{"compound": "zinc-blende AlP", "space_group": "F-43m", "method": "the RPA on the volume (on PBEsol's orbitals)", "equilibrium volume V0 within the random phase approximation (RPA) [Å³/atom]": 20.57}
{"compound": "Cs₂Sr₂BiAs", "space_group": "#99", "method": "the RPA on the volume (on PBEsol's orbitals)", "equilibrium volume V0 within the random phase approximation (RPA) [Å³/atom]": 44.66}
{"compound": "Na2ZnAlF7", "space_group": "Imma", "method": "the RPA on the volume (on PBEsol's orbitals)", "equilibrium volume V0 within the random phase approximation (RPA) [Å³/atom]": 12.09, "observed": "volume = 11.93 Å³/atom (diffraction)"}
{"compound": "Rb5I4Br", "space_group": "P-6m2", "method": "the RPA on the volume (on PBEsol's orbitals)", "equilibrium volume V0 within the random phase approximation (RPA) [Å³/atom]": 46.91}